Ca2Mn3O8 in C2/m was studied in r2SCAN+U and HSE06, where its low-frequency dielectric constant equals 12.8. Within r2SCAN meta-GGA, sodium hydrogen phosphoramidate in P63 is found to have a low-frequency dielectric constant of 5.2. Within DFT (PBEsol), CsK2Br3 in Immm is found to have a low-frequency dielectric constant of 6.4. aluminium antimonate in P21/c (lattice parameters set to ScSbO4 values) was studied in r2SCAN meta-GGA, where its low-frequency dielectric constant equals 21.3. Experimentally, unstrained AlSbO4 (P42/mnm) has a static permittivity of 6.3 (ceramic, at 4 GHz). Within r2SCANh, titanium(IV) oxide-II is found to have a low-frequency dielectric constant of 62.2. Measurements on TiO2 (rutile, P42/mnm) find a static permittivity of 96 (293 K, at 3 GHz). Within r2SCAN and HSE06, Eu2SiO3Cl2 in I4/m is found to have a low-frequency dielectric constant of 9.3. Mg2YSbO6 in R-3 was studied in DFT (PBEsol), where its low-frequency dielectric constant equals 11.8. Cu3InTiSe4 in P-43m was studied in DFT (PBEsol) (remark: doubtful), where its low-frequency dielectric constant equals 12.4. Within RPBE, B1 rubidium chloride is found to have a low-frequency dielectric constant of 6.8. In the lab, it shows a static permittivity of 4.92 (298 K). Within r2SCAN meta-GGA, ordered Hf0.5Zr0.5O2 in P21 is found to have a low-frequency dielectric constant of 23.6. Experiment gives Hf0.5Zr0.5O2 (orthorhombic Pca2_1 (ferroelectric), Pca21) a static permittivity of 32 (film, 10 nm, 300 K, capacitance-electric field measurement). Within r2SCAN+D3(BJ)-ATM, ordered K1.5Rb0.5AgBi in Pm is found to have a low-frequency dielectric constant of 11.4. Within r2SCAN meta-GGA, Na2PbSnCl6 in R3 is found to have a low-frequency dielectric constant of 17.1. Within N12, BaCaSe2 in P63/mmc (on the lattice of BaCaS2) is found to have a low-frequency dielectric constant of 10.9. Within r2SCAN+D4, cadmium hydroxide chloride in P-3m1 is found to have a low-frequency dielectric constant of 6.8. Within r2SCAN meta-GGA, Si(SeO3)2 in P21/c is found to have a low-frequency dielectric constant of 7.1. zirconium nitride fluoride in R-3m was studied in r2SCAN meta-GGA, where its low-frequency dielectric constant equals 21.4. LuAgMo2O8 in P-3m1 was studied in DFT (PBEsol), where its low-frequency dielectric constant equals 9.8. SnSbO4 in Cmmm was studied in r2SCAN meta-GGA, where its low-frequency dielectric constant equals 26.5. Within r2SCAN+U and HSE06, MnFe(PO4)2 in P21/m is found to have a low-frequency dielectric constant of 9.8. Within DFT (PBEsol), CsPbIBr2 in Cmc21 (remark: doubtful) is found to have a low-frequency dielectric constant of 15.4. double perovskite barium magnesium tungstate was studied in DFT (PBE), where its low-frequency dielectric constant equals 24.7. In the lab, Ba2MgWO6 (Fm-3m) shows a static permittivity of 19 (complex perovskite, at microwave frequency). barium nickel trioxide in P63mc (uniaxial strain ε = +3% along [11-20]) was studied in DFT (PBEsol) (remark: doubtful), where its low-frequency dielectric constant equals 27.6. rhombohedral perovskite lanthanum gallium oxide (uniaxial strain ε = +2.4% along [1-100]) was studied in r2SCAN meta-GGA, where its low-frequency dielectric constant equals 31.8. Experiment gives unstrained LaGaO3 (orthorhombic, Pnma) a static permittivity of 25 (at 1 MHz). Within PBE+D3, rock salt nickelous oxide (remark: D3 may have made this false) is found to have a low-frequency dielectric constant of 27.0. In experiments on it, the static permittivity is 12 (298 K, above 100 kHz).